1. Mg1 O6 V1 Y2 (space group P2$_{1}$/c): r2SCAN+U average volume per atom 11.1 Å3/atom
2. Cs4 Pt1 Te1 (space group P4/mmm): DFT (r2SCAN) closest Cs–Pt contact distance 3.61 angstrom, closest Cs–Te contact distance 3.80 angstrom
3. Gd1 H4 N1 O12 P4 (space group C2/c): r2SCAN with spin–orbit coupling spin contribution to the magnetization 0.34 T
4. CaHfBr6 (space group P-31m): PBE0 net magnetization 0.00 μB/atom
5. S2 Se2 Sn3 (space group C2/m), holes: r2SCAN with spin–orbit coupling (remark: The undoped crystal's own electrons and holes change the coefficient by 10 μV/K or more up to 10¹⁸ per cm³ at 600 K and up to 10¹⁹ at 900 K, and the second set's often at heavier doping and lower temperature too. Those values, of which some even have their sign reversed, hang on the gap, and on giving electrons and holes the same relaxation time. r2SCAN usually makes a gap too narrow. HSE06 gives these bands a gap of 0.94 eV) thermopower at 600 K for a doping level of 1e+18 cm⁻³ 505 μV/K, thermopower at 600 K for a doping level of 1e+19 cm⁻³ 418 μV/K, thermopower at 600 K for a doping level of 1e+20 cm⁻³ 224 μV/K, thermopower at 600 K for a doping level of 1e+21 cm⁻³ 70 μV/K
6. C16H15F6N2P (space group P-1): r2SCAN+rVV10 closest C–H contact distance 1.07 angstrom, closest C–N contact distance 1.33 angstrom, closest C–C contact distance 1.36 angstrom, closest P–F contact distance 1.61 angstrom
7. a-Zr–Ta–Ge–Te–O (11.4 at.% Zr, 9.5 at.% Ta, 7 at.% Ge, 3.8 at.% Te and 68.3 at.% O): r2SCAN+rVV10 (remark: a learned potential made the glass; this method failed its lab check; its conductivities tend to be low) κ$_{AF}$ at 600 K 0.834 W/(m K)
8. LiVO(PO$_{4}$)·2H$_{2}$O (space group Cmce): r2SCAN+U mean Bader charge on lithium atoms 0.91 e, mean Bader charge on vanadium atoms 2.16 e, mean Bader charge on hydrogen atoms 0.62 e, mean Bader charge on phosphorus atoms 3.88 e, mean Bader charge on oxygen atoms -1.35 e
9. Cd1 Cs2 Mg1 P2 (space group P-4m2): r2SCAN+rVV10 shifted to the HSE06 gap calculated blueshift of the absorption onset from the bandgap 0.27 eV, direct absorption edge (α = 10 μm⁻¹) 2.89 eV, direct absorption coefficient at 589 nm 1.4 per μm, ideal PCE at 0.5 μm absorber thickness (direct transitions only) 22.6 %
10. zinc pyroarsenate (space group C2/c), O self-interstitial: r2SCAN with HSE06 band edges (remark: further charges may be stable) ZPL position for electron capture by a center of charge -1 2.02 eV, structural relaxation energy after a defect of charge -1 captures an electron 1.43 eV, mean phonon energy ħω for electron capture at q = -1 59 meV, classical electron capture barrier for charge state -1 0.06 eV
11. Zr2Au (space group C2/m): DFT (r2SCAN) volume-normalised absorption cross-section of a small spherical particle in water over 400–700 nm 14 μm²/μm³, volume-normalised absorption cross-section of a small spherical particle in water over 700–1350 nm 4.5 μm²/μm³
12. Cu6 Sn5 (space group C2/c): DFT (r2SCAN) average volume per atom 17.7 Å3/atom [measured: volume = 17.78 Å³/atom (diffraction)]